When the (01-11) surface of Nd2TeS2 [P-3m1] is calculated with DFT (r2SCAN), the surface energy per unit area is 0.47 J/m^2. When InSe(0001) (P6₃/mmc) on La₂O₂Se(0001), lattice match 2 is calculated with r²SCAN+rVV10 with HSE06 band edges, the VBM of the film relative to the substrate is -0.692 eV and the CBM of the film relative to the substrate is -2.83 eV. When rhombohedral Hf₂Co₃Ir [R3̄m, No. 166] is calculated with DFT (r2SCAN), the bandgap calculated with spin–orbit coupling (SOC) is 0.00 eV. We ran r²SCAN+rVV10 on tetragonal Cs₂AgHgCl₆ [I4/mmm, No. 139] and found that its ΔE_hull is 9 meV per atom, its E_coh per atom is 2.78 eV per atom, its crystal density is 4.51 g/cc and its heat of formation with spin-orbit effects included is -1.447 eV per atom. When orthorhombic KTl₂Sb [Cmcm, No. 63] is calculated with r²SCAN+rVV10, the electric field gradient Vzz at Sb is -18.1 ×10²¹ V/m², the antimony electric field gradient (EFG) asymmetry parameter is 0.59, the magnitude of the Sb quadrupole coupling constant is 238 MHz and the highest ν_NQR(Sb) is 67.4 MHz. When hexagonal Na₆CoS₄(112̄0) [P6₃mc, No. 186] (terminated by Na (out of NaS), with S (out of NaS), Na, Na₂CoS₂, Na, NaS, NaS and Na beneath) is calculated with DFT (r2SCAN), the local magnetic moment of the topmost Co atoms is 2.37 μ_B. When monoclinic La₂TeO₆ [P2₁, No. 4] is calculated with DFT (r2SCAN), the atomic volume is 15.5 Å³/atom. When orthorhombic Mn₂GaGe₂N₅ [C222, No. 21] (temperature: 300) is calculated with Boltzmann equation in r²SCAN, the ⟨Γ/ω⟩ (phonon BTE, r2SCAN, 300 K) is 0.50 % and the off-diagonal share of the lattice thermal conductivity at 300 K from r2SCAN Boltzmann transport is 0.68 %. We ran DFT (r2SCAN) on V2Ni6Pt [C2/m] and found that its nearest-neighbour bond length d(V–Ni) is 2.43 Å, its dNN(Ni–Ni) is 2.47 Å and its nearest-neighbour bond length d(Ni–Pt) is 2.54 Å. When orthorhombic Sc₅As₄Se [Immm, No. 71] is calculated with DFT (r2SCAN), the modulus of rigidity is 63 GPa and the Young's modulus E is 154 GPa. We ran HSE12 on Mg on the Zn site (site 1 of 2) in tetragonal Au₈AgZn₅ [I4̄, No. 82] (1 in 10) and found that its N(E) within ~0.4 eV of EF is 0.226 states/eV per atom. When NiCu8 [I4/mmm] is calculated with DFT (r2SCAN), the atomic volume is 11.3 Å³/atom. We ran hybrid DFT (HSE06) on rhombohedral Li₂AgVCl₆ [R3, No. 146] and found that its calculated direct band gap is 2.64 eV. We ran r²SCAN+rVV10 on CsRb2AlSb2 [Ibam] and found that its calculated direct band gap is 0.82 eV and its bandgap calculated with spin–orbit coupling (SOC) is 0.82 eV. When 1L-WTeS/1L-W₀.₅Mo₀.₅Te₂ is calculated with r²SCAN+rVV10, the interlayer binding energy is 17.8 meV Å⁻², the separation between the two sheets is 3.60 Å and the interface dipole is 0.133 eV. When orthorhombic SiS₂ is calculated with r²SCAN+D3(BJ), the median energy of optical transitions is 7.808 eV. We ran r²SCAN+U on trigonal Na₂UF₆ [P3̄, No. 147] and found that its atomic volume is 12.8 Å³/atom. Experiment gives Na2UF6 (P3) a volume of 13.01 Å³/atom (diffraction). We ran DFT (r2SCAN) on orthorhombic SrAg₂GeO₄ [I222, No. 23] and found that its energy separation between the two highest valence bands is 1.68 eV. When CrB2 [P63/mmc] is calculated with DFT (r2SCAN), the dω/dP of the highest-frequency phonon is 5.1 cm-1/GPa, the −∂ln ν/∂ln V for the topmost phonon mode is 1.39, the lowest mode gamma of vibrations at 50 cm-1 or higher is 1.12 and the incompressibility is 284 GPa. As measured, CrB2 (P6/mmm) has a bulk modulus of 230 GPa (powder, high-pressure X-ray diffraction). We ran DFT (r2SCAN) on YScIn [P63/mmc] and found that its magnetization is 0.13 T and its spin polarization P at the Fermi energy is 71 %. We ran r²SCAN+rVV10 shifted to the HSE06 gap on RbPbP [P3m1] and found that its calculated offset of the absorption onset above the band gap is 0.11 eV, its absorption threshold for vertical transitions at α = 10 μm⁻¹ is 1.78 eV, its optical absorption coefficient for vertical transitions at a wavelength of 589 nm is 20 per μm and its limiting efficiency of a 0.5-micrometre-thick solar cell based on the direct absorption spectrum is 25.4 %. We ran DFT (r2SCAN) on Sc2Ni4GaGe3 [P-4m2] and found that its magnitude of the Ga quadrupole coupling constant is 19.1 MHz and its highest ν_NQR(Ga) is 9.55 MHz. We ran r²SCAN+rVV10 on LiCl(100)/OsAl₂(001) and found that its ideal work of separation (W_sep) is 0.319 J/m^2, its shortest distance across the interface is 2.86 Å and its interface dipole is -0.338 eV. We ran r²SCAN+U on NiAu2GaO6 [C2/c] and found that its average spin moment ms per Ni site including the moments it induces is 1 μ_B.